First-principles data

We ran hybrid DFT (HSE06) on TiLaRbO$_{4}$ (P4/nmm, tetragonal) and found that its theoretical minimum direct band gap is 4.21 eV and its theoretical E$_{g}$^SOC is 4.05 eV.
We ran r2SCAN+rVV10 on InBa$_{2}$SbS$_{5}$ (Cmc2$_{1}$, orthorhombic) and found that its theoretical minimum direct band gap is 2.07 eV and its theoretical E$_{g}$^SOC is 1.47 eV.
We ran hybrid DFT (HSE06) on LiNaRb$_{2}$Te$_{2}$ (Ibam, orthorhombic) and found that its theoretical minimum direct band gap is 3.02 eV, its theoretical E$_{g}$^SOC is 2.72 eV and its theoretical direct gap E$_{g}$,dir with spin-orbit coupling included is 2.75 eV.
When LiKTe (P4/nmm, tetragonal) is calculated with hybrid DFT (HSE06), the theoretical minimum direct band gap is 3.28 eV.
We ran hybrid DFT (HSE06) on ZrHf$_{2}$N$_{4}$ (I-42d, tetragonal) and found that its theoretical minimum direct band gap is 1.77 eV.
When BaCaSiO4 (Pnma) is calculated with hybrid DFT (HSE06), the theoretical minimum direct band gap is 6.46 eV.
We ran hybrid DFT (HSE06) on B₂CsHfO₉RbW (C2) and found that its theoretical minimum direct band gap is 5.73 eV.
We ran hybrid DFT (HSE06) on beta-NaVO3 (Pnma) and found that its theoretical minimum direct band gap is 4.71 eV and its theoretical E$_{g}$^SOC is 4.65 eV. Experimentally, NaVO3 (C2/c) has a band gap of 3.1 eV (powder, 295 K, diffuse reflectance).
When delafossite AgCoO2 (R-3m) is calculated with hybrid DFT (HSE06), the theoretical minimum direct band gap is 3.53 eV and the theoretical E$_{g}$^SOC is 2.74 eV.
We ran r2SCANh on 4H-ZnS (P6$_{3}$mc, hexagonal) and found that its theoretical minimum direct band gap is 3.41 eV, its density is 4.13 g/cm3 and its energy above the lowest-energy combination of other phases is -619 meV atom⁻¹. Experiment gives it a band gap of 3.85 eV (4H). Experiment gives ZnS (phase not stated) a density of 4.06 g/cm³ (298 K).
When Hf$_{3}$CeO$_{8}$ (P1, triclinic) is calculated with DFT (r2SCAN), the theoretical minimum direct band gap is 2.26 eV.
We ran BEEF-vdW on CdEr$_{2}$S$_{4}$ (Fd-3m, cubic) (remark: 4f levels left out) and found that its theoretical minimum direct band gap is 1.31 eV. In experiments on it, the band gap is 1.8 eV (spinel).
When PtRb$_{2}$Br$_{3}$Cl (Amm2, orthorhombic) is calculated with hybrid DFT (HSE06), the theoretical minimum direct band gap is 2.98 eV, the theoretical E$_{g}$^SOC is 2.75 eV and the theoretical direct gap E$_{g}$,dir with spin-orbit coupling included is 2.75 eV.
When Ba2DyNpO6 (C2/m) is calculated with hybrid DFT (HSE06) (remark: 4f levels left out), the theoretical minimum direct band gap is 3.09 eV.
When RbCsF$_{3}$ (Cm, monoclinic) is calculated with DFT (r2SCAN), the theoretical minimum direct band gap is 1.47 eV.
We ran hybrid DFT (HSE06) on AgGeNbO$_{5}$ (C2/c, monoclinic) and found that its theoretical minimum direct band gap is 3.39 eV and its theoretical E$_{g}$^SOC is 3.22 eV.
When PbCu$_{4}$Se$_{4}$O$_{12}$Br$_{2}$ (C2/c, monoclinic) is calculated with hybrid DFT (HSE06), the theoretical minimum direct band gap is 2.76 eV and the theoretical E$_{g}$^SOC is 2.59 eV.
We ran hybrid DFT (HSE06) on vacancy-ordered double perovskite TiRb$_{2}$Cl$_{6}$ and found that its theoretical minimum direct band gap is 3.48 eV and its theoretical E$_{g}$^SOC is 3.43 eV.
When TiRb$_{2}$P$_{2}$ (Ibam, orthorhombic) is calculated with hybrid DFT (HSE06), the theoretical minimum direct band gap is 1.06 eV and the theoretical E$_{g}$^SOC is 1.06 eV.
When Li5IrO6 (C2/m) is calculated with hybrid DFT (HSE06), the theoretical minimum direct band gap is 0.37 eV.
We ran hybrid DFT (HSE06) on Zn2GeSiSb4 (I-4) and found that its theoretical minimum direct band gap is 0.87 eV and its theoretical E$_{g}$^SOC is 0.51 eV.
When Na3LiHf2Se6 (C2/m) is calculated with hybrid DFT (HSE06), the theoretical minimum direct band gap is 2.45 eV, the theoretical E$_{g}$^SOC is 2.07 eV and the theoretical direct gap E$_{g}$,dir with spin-orbit coupling included is 2.42 eV.
When VBeLa$_{3}$S$_{7}$ (P6$_{3}$, hexagonal) is calculated with hybrid DFT (HSE06), the theoretical minimum direct band gap is 1.21 eV.
We ran r2SCAN+U+rVV10 on Cs3K3MnBr8 (R-3m) and found that its theoretical minimum direct band gap is 3.80 eV.
When SrCI (C2/m, monoclinic) is calculated with hybrid DFT (HSE06), the theoretical minimum direct band gap is 3.92 eV, the theoretical E$_{g}$^SOC is 3.47 eV and the theoretical direct gap E$_{g}$,dir with spin-orbit coupling included is 3.67 eV.
When CsBiBeCl6 (P3) is calculated with hybrid DFT (HSE06), the theoretical minimum direct band gap is 5.16 eV, the theoretical E$_{g}$^SOC is 4.12 eV and the theoretical direct gap E$_{g}$,dir with spin-orbit coupling included is 4.24 eV.
When C$_{26}$H$_{32}$F$_{2}$S$_{2}$ (P-1, triclinic) is calculated with hybrid DFT (HSE06), the theoretical minimum direct band gap is 2.98 eV and the theoretical E$_{g}$^SOC is 2.98 eV.
When Mg$_{2}$RbCs$_{3}$Cl$_{8}$ (P-3m1, trigonal) is calculated with hybrid DFT (HSE06), the theoretical minimum direct band gap is 6.30 eV and the theoretical E$_{g}$^SOC is 6.26 eV.
When Rb2Li5B7O14 (Ama2) is calculated with hybrid DFT (HSE06), the theoretical minimum direct band gap is 6.40 eV and the theoretical E$_{g}$^SOC is 6.14 eV.
We ran hybrid DFT (HSE06) on GaRuNbMg (F-43m, cubic) and found that its theoretical minimum direct band gap is 1.60 eV and its theoretical E$_{g}$^SOC is 1.00 eV.
We ran hybrid DFT (HSE06) on YBi2TaO7 (Imma) and found that its theoretical minimum direct band gap is 3.52 eV, its theoretical E$_{g}$^SOC is 2.74 eV and its theoretical direct gap E$_{g}$,dir with spin-orbit coupling included is 2.90 eV.
We ran PBE0 on LaSbS$_{2}$Br$_{2}$ (P2$_{1}$/c, monoclinic) and found that its theoretical minimum direct band gap is 3.90 eV.